Simulation summary

Calculations on Cs2Ga2Sb2O7 (P-3m1) with DFT-r2SCAN yield a calculated least direct gap with spin-orbit coupling of 3.96 eV.

With DFT-r2SCAN, we obtain for Nb2Ir2SnSi (Pm) a formation energy of -0.72 eV per atom.

With DFT-r2SCAN, we obtain for TiRhIr6 (Fm-3m) a field gradient Vzz (Ti) of 0.00 ×10²¹ V/m² and a field gradient Vzz (Rh) of 0.00 ×10²¹ V/m².

With PET-OMat-S (machine-learned potential), we obtain for HfZrC2 (P6_3/mmc) a formation energy of -0.84 eV per atom.

Calculations on vacancy-ordered double perovskite Rb2ZrCl6 (Fm-3m) with r2SCAN+rVV10 yield a gap slope with pressure of -60.7 meV/GPa, a calculated gap slope with log volume of 1.10 eV, a calculated least direct gap slope with log volume of 1.10 eV and a hydrostatic bulk modulus of 18.1 GPa.

In experiments on La2Zr2O7 (Fd-3m), the shear modulus is 94.2 GPa (pyrochlore, ceramic, 298 K, fully dense value, ultrasonic pulse-echo), the Young's modulus is 239 GPa (powder) and the Poisson's ratio is 0.268 (pyrochlore, 298 K, ultrasonic pulse-echo). With BLYP, we obtain for La2Zr2O7 pyrochlore an isotropic shear modulus of 80.5 GPa, an isotropic Young's modulus of 205 GPa, an isotropic Poisson's ratio of 0.271, an elastic constant C11 of 254 GPa, an elastic constant C12 of 95.9 GPa and an elastic constant C13 of 95.9 GPa.

Calculations on In4Se3S (P6_3mc) with r2SCAN+rVV10 yield an energy above hull of 8 meV/atom, a cohesive energy of 3.38 eV/atom and a density of 5.27 g/cm³.

Calculations on ZrSe3 (Cmcm) with r2SCAN+rVV10 yield a mean electron effective mass of 0.37 electron masses.

With DFT-r2SCAN, we obtain for La2MgGaS5 (Cmc2_1) a nearest neighbours (Ga–S) of 2.27 Å, a nearest neighbours (Mg–S) of 2.51 Å and a nearest neighbours (La–S) of 2.92 Å.

With DFT-r2SCAN, we obtain for Ca3PdIn3Ge2 (P-62m) a formation energy of -0.71 eV per atom.

Calculations on Fe5Ni2Ir (I4/mmm) with r2SCAN + spin-orbit coupling yield an orbital moments (spins along c, Ni) of 0.061 μB and an orbital moments (spins along a, Ni) of 0.051 μB.

With DFT-r2SCAN, we obtain for Fr3PdH5 (P4/mbm) a bulk over shear modulus of 2.93, a longitudinal sound speed of 1.82 km/s, a transverse sound speed of 0.88 km/s, a mean sound speed of 0.99 km/s, a Debye temperature of 101 K and a minimum lattice thermal conductivity of 0.23 W/(m K).

With r2SCAN+rVV10, we obtain for CsICl2(11-20) (R-3m) on top of InSe(0001) (P-6m2) a work of separation of 0.226 J/m², a shortest distance across of 3.76 Å and an interface dipole of 0.143 eV.

With DFT-HSE06, we obtain for CsMnSe2 (C2/c) a calculated band gap of 1.09 eV.

Calculations on MgZrAgIn (Pmmm) with DFT-r2SCAN yield an interband ε2 (3 eV) of 12 and an interband ε2 (5 eV) of 11.

Calculations on Zr2Si3Ge (Amm2) with BEEF-vdW (remark: doubtful: it includes the strain energy of another functional's geometry) yield a formation energy of -0.59 eV per atom.